Computed values

1. hafnium oxide (HfO$_{2}$) (P4$_{2}$/nmc, no. 137), P = 2.5 GPa: r2SCAN standard entropy at 298.15 K 59.22 J/(mol K); vs lab value: HfO2 (phase not stated) at ambient pressure: standard entropy = 59.3 J/(mol K) (298 K)
2. FeB4 (P63/mmc): PBEsol+DMFT electronic specific-heat coefficient γ 9.135 mJ/(mol K²); vs lab value: FeB4 (Pnnm): Sommerfeld coefficient = 10.2 mJ/(mol K²) (from the specific heat)
3. Ba$_{5}$Zn$_{4}$In (P4/mmm, no. 123): r2SCAN E_above_hull 50 meV/atom, atomization energy per atom 2.08 eV/atom, electronic density of states at the Fermi level N(E$_{F}$) 0.68 per eV per atom, bare Sommerfeld coefficient 16.0 mJ/(mol K²), mass per unit volume 5.07 g/cm3
4. calcium zinc oxysulfide (CaZnOS) (P6$_{3}$mc, no. 186): r2SCAN C$_{v}$(50 K) 18.0 J/(mol K), C$_{v}$(100 K) 44.8 J/(mol K), C$_{v}$(200 K) 74.8 J/(mol K), C$_{v}$(298 K) 86.4 J/(mol K), C$_{v}$(600 K) 96.0 J/(mol K), C$_{v}$(1000 K) 98.4 J/(mol K)
5. Ca4LaGa5 (P4/mmm): r2SCAN E_above_hull 81 meV/atom, atomization energy per atom 3.15 eV/atom, electronic density of states at the Fermi level N(E$_{F}$) 0.50 per eV per atom, bare Sommerfeld coefficient 11.8 mJ/(mol K²), mass per unit volume 4.34 g/cm3
6. Y$_{2}$NiSn$_{2}$ (C2/m, no. 12): r2SCAN E_above_hull 19 meV/atom, atomization energy per atom 4.63 eV/atom, electronic density of states at the Fermi level N(E$_{F}$) 0.62 per eV per atom, bare Sommerfeld coefficient 7.25 mJ/(mol K²), mass per unit volume 6.78 g/cm3, formation energy per atom including spin-orbit coupling -0.749 eV/atom
7. ScNi (Pnma): r2SCAN E_above_hull 20 meV/atom, atomization energy per atom 4.79 eV/atom, electronic density of states at the Fermi level N(E$_{F}$) 0.70 per eV per atom, bare Sommerfeld coefficient 3.28 mJ/(mol K²), mass per unit volume 5.28 g/cm3
8. Sc5FeZn4 (P4/mmm): r2SCAN E_above_hull 41 meV/atom, atomization energy per atom 3.38 eV/atom, electronic density of states at the Fermi level N(E$_{F}$) 0.84 per eV per atom, bare Sommerfeld coefficient 19.7 mJ/(mol K²), mass per unit volume 4.97 g/cm3
9. AcPd3Au2 (P6/mmm): r2SCAN E_above_hull 0.0 meV/atom, atomization energy per atom 4.47 eV/atom, electronic density of states at the Fermi level N(E$_{F}$) 0.36 per eV per atom, bare Sommerfeld coefficient 5.04 mJ/(mol K²), mass per unit volume 12.96 g/cm3, formation energy per atom including spin-orbit coupling -0.696 eV/atom
10. Ba2Al3 (C2/c): r2SCAN E_above_hull 63 meV/atom, atomization energy per atom 3.21 eV/atom, electronic density of states at the Fermi level N(E$_{F}$) 0.46 per eV per atom, bare Sommerfeld coefficient 5.45 mJ/(mol K²), mass per unit volume 3.77 g/cm3
11. amorphous hafnium zirconium oxide (Zr/(Hf+Zr) = 0.16): r2SCAN+rVV10 (remark: a learned potential made the glass) S$_{vib}$ at room temperature 2.42 k_B per atom, zero-point energy 67.7 meV/atom
12. Y$_{2}$MgAg$_{3}$ (P$\bar{3}$m1, no. 164), at: M: a learned potential, harmonic, on a structure that the potential relaxed and DFT didn't upper-to-lower edge frequency ratio of the lowest phonon band gap (machine-learning potential, 1 if no gap) 1.08, E$_{ZP}$ (ML potential) 20.8 meV/atom, MLIP vibrational entropy S$_{vib}$ at 298 K 264.6 J/(mol K), ML-potential lowest phonon wavenumber at q = M (negative for an imaginary mode) 24 1/cm
13. ZrTi4Co (C2/m): r2SCAN E_above_hull 77 meV/atom, atomization energy per atom 4.92 eV/atom, electronic density of states at the Fermi level N(E$_{F}$) 0.85 per eV per atom, bare Sommerfeld coefficient 11.94 mJ/(mol K²), mass per unit volume 5.58 g/cm3
14. Sc$_{2}$Au$_{4}$Zn$_{5}$ (Fmmm, no. 69): r2SCAN E_above_hull 49 meV/atom, atomization energy per atom 3.10 eV/atom, electronic density of states at the Fermi level N(E$_{F}$) 0.29 per eV per atom, bare Sommerfeld coefficient 7.6 mJ/(mol K²), mass per unit volume 10.22 g/cm3, formation energy per atom including spin-orbit coupling -0.475 eV/atom
15. Ba2TiPdO6 (Fm-3m): PBEsol frequency of the lowest Γ-point optical mode (negative values denote imaginary frequencies) 129.4 1/cm, directionally averaged linear coefficient of thermal expansion (CTE) at room temperature 10.53 ×10⁻⁶ K⁻¹, thermodynamic Grüneisen parameter γ$_{th}$ at room temperature 2.007, heat capacity at room temperature under constant pressure 208.4 J/(mol K), standard entropy at 298.15 K 218.7 J/(mol K), Δn (n$_{e}$ − n$_{o}$) 0.000
16. Ti$_{4}$Ni$_{15}$Sb (P4/mmm, no. 123): r2SCAN E_above_hull 18 meV/atom, atomization energy per atom 4.93 eV/atom, electronic density of states at the Fermi level N(E$_{F}$) 0.34 per eV per atom, bare Sommerfeld coefficient 16.0 mJ/(mol K²), mass per unit volume 8.52 g/cm3, formation energy per atom including spin-orbit coupling -0.379 eV/atom
17. B2 ScRu (Pm-3m): r2SCAN C$_{v}$(50 K) 11.6 J/(mol K), C$_{v}$(100 K) 30.4 J/(mol K), C$_{v}$(200 K) 43.4 J/(mol K), C$_{v}$(298 K) 46.8 J/(mol K), C$_{v}$(600 K) 49.0 J/(mol K), C$_{v}$(1000 K) 49.6 J/(mol K)
18. Y2Fe14Ga3C2 (C2/m): r2SCAN E_above_hull 88 meV/atom, atomization energy per atom 4.74 eV/atom, electronic density of states at the Fermi level N(E$_{F}$) 0.51 per eV per atom, bare Sommerfeld coefficient 25.4 mJ/(mol K²), mass per unit volume 7.17 g/cm3
19. Hf$_{3}$Pd$_{4}$Bi$_{2}$Sb$_{2}$ (I$\bar{4}$2m, no. 121): r2SCAN vibrational entropy at 50 K 56 J/(mol K), vibrational entropy at 100 K 166 J/(mol K), vibrational entropy at 200 K 328 J/(mol K), vibrational entropy at 298 K 431 J/(mol K), vibrational entropy at 600 K 619 J/(mol K), vibrational entropy at 1000 K 759 J/(mol K)
20. Rh$_{2}$Pd$_{3}$ (R$\bar{3}$m, no. 166): r2SCAN E_above_hull 33 meV/atom, atomization energy per atom 4.60 eV/atom, electronic density of states at the Fermi level N(E$_{F}$) 1.64 per eV per atom, bare Sommerfeld coefficient 19.35 mJ/(mol K²), mass per unit volume 12.09 g/cm3
21. ZrPdPt$_{2}$ (P4/mmm, no. 123): r2SCAN E_above_hull 0.0 meV/atom, atomization energy per atom 6.32 eV/atom, electronic density of states at the Fermi level N(E$_{F}$) 0.13 per eV per atom, bare Sommerfeld coefficient 1.24 mJ/(mol K²), mass per unit volume 15.1 g/cm3, formation energy per atom including spin-orbit coupling -1.014 eV/atom
22. manganese (Mn) (Fm$\bar{3}$m, no. 225): PET-OMAD-S (machine-learned potential) directionally averaged linear coefficient of thermal expansion (CTE) at room temperature 13.01 ×10⁻⁶ K⁻¹, thermodynamic Grüneisen parameter γ$_{th}$ at room temperature 2.914, heat capacity at room temperature under constant pressure 23.97 J/(mol K), standard entropy at 298.15 K 29.80 J/(mol K); vs lab value: Mn (I-43m): Grüneisen parameter = 2.42 (derived from expansion, compressibility and heat capacity); Mn (alpha, I-43m): heat capacity = 26.32 J/(mol K) (298 K); Mn (bcc): linear thermal expansion coefficient = 22 10⁻⁶/K (273 to 373 K); Mn (α, I-43m): standard entropy = 31.8 J/(mol K)
23. Rb$_{2}$CoS$_{2}$ (Ibam, no. 72): r2SCAN+rVV10 vibrational entropy at 50 K 31.5 J/(mol K), vibrational entropy at 100 K 80.0 J/(mol K), vibrational entropy at 200 K 149.5 J/(mol K), vibrational entropy at 298 K 195.5 J/(mol K), vibrational entropy at 600 K 280.0 J/(mol K), vibrational entropy at 1000 K 343.0 J/(mol K)
24. FeNiPtCu (I$\bar{4}$m2, no. 119): r2SCAN E_above_hull 9 meV/atom, atomization energy per atom 4.93 eV/atom, electronic density of states at the Fermi level N(E$_{F}$) 0.43 per eV per atom, bare Sommerfeld coefficient 4.08 mJ/(mol K²), mass per unit volume 12.45 g/cm3, formation energy per atom including spin-orbit coupling -0.199 eV/atom
25. ScPtZn (Cmcm, no. 63): r2SCAN, harmonic, at constant volume harmonic phonon specific heat C$_{ph}$ at 298 K using the r2SCAN functional 71.1 J/(mol K)
26. FeZrF$_{7}$ (Immm, no. 71): PET-OMat, harmonic, on a structure that the potential relaxed and DFT didn't upper-to-lower edge frequency ratio of the lowest phonon band gap (machine-learning potential, 1 if no gap) 1, E$_{ZP}$ (ML potential) 53.1 meV/atom, MLIP vibrational entropy S$_{vib}$ at 298 K 203.4 J/(mol K)
27. Rh2Zn2Ge (P4/mbm): r2SCAN E_above_hull 104 meV/atom, atomization energy per atom 3.93 eV/atom, electronic density of states at the Fermi level N(E$_{F}$) 0.42 per eV per atom, bare Sommerfeld coefficient 4.90 mJ/(mol K²), mass per unit volume 9.05 g/cm3
28. Sc$_{4}$CuAl (Cm, no. 8): r2SCAN E_above_hull 76 meV/atom, atomization energy per atom 4.15 eV/atom, electronic density of states at the Fermi level N(E$_{F}$) 0.59 per eV per atom, bare Sommerfeld coefficient 8.28 mJ/(mol K²), mass per unit volume 3.55 g/cm3
29. Sc2MoN (P4/nmm): PET-MAD, harmonic, on a structure that the potential relaxed and DFT didn't upper-to-lower edge frequency ratio of the lowest phonon band gap (machine-learning potential, 1 if no gap) 1, E$_{ZP}$ (ML potential) 52.4 meV/atom, MLIP vibrational entropy S$_{vib}$ at 298 K 89.2 J/(mol K)
30. HfZr$_{3}$Cu$_{4}$ (Cm, no. 8): r2SCAN E_above_hull 30 meV/atom, atomization energy per atom 5.02 eV/atom, electronic density of states at the Fermi level N(E$_{F}$) 0.86 per eV per atom, bare Sommerfeld coefficient 16.24 mJ/(mol K²), mass per unit volume 8.52 g/cm3, formation energy per atom including spin-orbit coupling -0.140 eV/atom
31. TaCrAl (Imma, no. 74): r2SCAN E_above_hull 57 meV/atom, atomization energy per atom 5.19 eV/atom, electronic density of states at the Fermi level N(E$_{F}$) 0.59 per eV per atom, bare Sommerfeld coefficient 4.17 mJ/(mol K²), mass per unit volume 9.55 g/cm3, formation energy per atom including spin-orbit coupling -0.181 eV/atom
32. CaPd5 (P6/mmm): r2SCAN, harmonic, at constant volume harmonic phonon specific heat C$_{ph}$ at 298 K using the r2SCAN functional 143.4 J/(mol K)